Simulation summary

1. CuMg₈Zn₆AlSe₁₆ [I-42m, #121], lithium substitutional on magnesium: the study of a defect (r2SCAN, along one configuration coordinate) RT width of the acceptor PL band 0.26 eV, total Huang-Rhys (HR) factor of the defect centre 6.8
2. CuAs₂ [P2₁/c, #14]: DFT (r2SCAN) E(VB) − E(VB−1) 0.18 eV
3. LaZnGeO [P4/nmm, #129]: DFT (r2SCAN) average Bader volume of La 20.2 Å3, average Bader volume of Zn 16.2 Å3, average Bader volume of Ge 26.8 Å3, average Bader volume of O 13.5 Å3
4. Cd₅Mg₂Te₇ [R3m, #160], -2.4% uniaxial strain parallel to [0001]: DFT (r2SCAN) conduction-band effective mass 0.12 mₑ
5. HgGe2Br4 [Cm]: r2SCAN+rVV10 shifted to the HSE06 gap principal refractive index at 589 nm (axis inclined 58° to c) 2.39, real part of the refractive index at 589 nm with the electric field 32° off the a axis 2.75, n (E ∥ b, λ = 589 nm) 3.27
6. CuZn₂AlS₄ [I-42m, #121], sulfur vacancy, in the growth limit that most favours this defect: r2SCAN with HSE06 band edges defect formation energy with E_F halfway between the VBM and CBM 2.53 eV
7. K3AlBi2 [Ibam]: r2SCAN+rVV10 conduction-band effective mass 0.12 mₑ
8. erbium dititanate pyrochlore: DFT (r2SCAN) (remark: 4f levels left out) energy above the convex hull 0.0 meV per atom, volumetric mass density 7.14 g/cc [lab value: density = 7 g/cm³]
9. Ni₅P₂ [P6₃cm, #185], (10-11) facet, top layer Ni, then P (out of NiP), Ni and Ni: DFT (r2SCAN) electron work function 4.86 eV
10. glassy 97.4SiO₂·2.6B₂O₃: r2SCAN+rVV10 (remark: a learned potential made the glass) optical relative permittivity ε_opt 2.17, static dielectric constant 3.87
11. Sr₂AuZn₂ [Amm2, #38]: DFT (r2SCAN) enthalpy of formation -0.41 eV atom⁻¹
12. BaGa2Sn3 [P6/mmm]: SevenNet-0 (machine-learned potential) bulk modulus K 38 GPa
13. SrMg₆Ga₄ [P-6m2, #187]: DFT (r2SCAN) L* (CIELAB colour) 86, a* coordinate in CIELAB color space 0.00, CIELAB yellow-blue coordinate b* -3, chroma C* 3
14. NaB12CP [Ima2]: DFT (r2SCAN) r²SCAN bandgap excluding SOC 2.78 eV
15. Fd-3m C(100) on P21 HfZrO4(001) [ferroelectric hafnia (100)]: r2SCAN+rVV10 with HSE06 band edges valence band offset E_v(C) − E_v(HfZrO₄) 3.48 eV, conduction band offset E_c(C) − E_c(HfZrO₄) 3.07 eV
16. DyOsB₄ [Pbam, #55]: DFT (r2SCAN) position of the reflectivity dip 700 nm, reflectivity at the bottom of the spectral dip 37 %
17. ordered Sr₀.₇₅Ca₀.₂₅Br₂ [I4/mmm, #139], +1.5% uniaxial strain parallel to [001]: hybrid DFT (HSE06) wavenumber of the lowest-lying optical phonon at the Brillouin zone centre (negative if imaginary) -25.60 1/cm
18. ordered Sr₀.₅Ca₁.₅Ge [Pmc2₁, #26], at a temperature of 300 K: DFT (r2SCAN) lattice thermal conductivity (k_L) 1.3 W m⁻¹ K⁻¹, monoisotopic lattice thermal conductivity 1.3 W m⁻¹ K⁻¹, lattice thermal conductivity of a polycrystal with 100 nm grains 1.1 W m⁻¹ K⁻¹, lattice thermal diffusivity (D_lat) 0.97 mm²/s, constant-volume volumetric heat capacity ρc_v 1.36 MJ/(m³ K), heat-capacity-weighted anharmonic phonon linewidth as a percentage of frequency 2.0
19. BaPdInSi2 [I4mm]: DFT (r2SCAN) average volume per atom 22.5 Å³/atom
20. Mn0.5Co0.5Sn2 [I4/mcm], random alloy: DFT (r2SCAN) enthalpy of formation 0.07 eV atom⁻¹
21. Rb2U3O8(IO3)4 [P-1]: DFT (r2SCAN) 5p-projected electron count per I site in the occupied bands 2.2, occupied I 5p band centre relative to the VBM -5.32 eV, 2p-projected electron count per O site in the occupied bands 4.7, occupied O 2p band centre relative to the VBM -2.43 eV
22. TlAgSe₂ [P-31m, #162]: optB86b-vdW average volume per atom 28.2 Å³/atom [lab value: volume = 28.01 Å³/atom (diffraction)]
23. Ti2Zn2In [Cmmm], (130) surface: DFT (r2SCAN) electron work function 4.41 eV
24. V₂Pd₂GeSi [Pmc2₁, #26]: r2SCAN+D3(BJ)-ATM (remark: doubtful: it includes the strain energy of another functional's geometry) enthalpy of formation -0.45 eV atom⁻¹
25. Rb₂NaTiF₆ [Immm, #71]: r2SCAN+U enthalpy of formation -3.38 eV atom⁻¹
26. amorphous Sn80In20 oxide: r2SCAN+rVV10 (remark: a learned potential made the glass) gravimetric density 6.541 g/cc, Young's modulus E 115.072 GPa, average cation CN 5.861, bond length averaged over all bonds 2.085 Å, formation energy per atom (E_form) -1.733 eV atom⁻¹
27. Pb₃HgSe₄ [P1, #1]: MS-PBEl conduction-band effective mass 0.27 mₑ
28. BaAgBi [P6₃/mmc, #194]: WC (remark: doubtful: it includes the strain energy of another functional's geometry) enthalpy of formation -0.67 eV atom⁻¹
29. Cs₂CoAuI₆ [Fmmm, #69]: r2SCAN+U+rVV10 average Bader volume of Cs 40.5 Å3, average Bader volume of Co 14.1 Å3, average Bader volume of Au 23.0 Å3, average Bader volume of I 45.5 Å3
30. Bi4Te3S3 [R3m]: r2SCAN + SOC (remark: The undoped crystal's own electrons and holes change the coefficient by 10 μV/K or more up to 10¹⁹ per cm³ at 300 K, up to 10²⁰ at 600 K and up to 10²⁰ at 900 K, and the second set's often at heavier doping and lower temperature too. Those values, of which some even have their sign reversed, hang on the gap, and on giving electrons and holes the same relaxation time. r2SCAN usually makes a gap too narrow. HSE06 gives these bands a gap of 0.03 eV) intrinsic Seebeck coefficient at 300 K 14 μV K⁻¹
31. SrCaCu2Sb2 [P-3m1]: DFT (r2SCAN) real part of the relative permittivity at 633 nm 24, absorptive part ε_2 of the complex permittivity for 633 nm light 17
32. Mo₃Te₂Se₂S₂ [P3m1, #156], (0001) facet, top layer S, then Mo, S and Te: r2SCAN+rVV10 electron work function 5.16 eV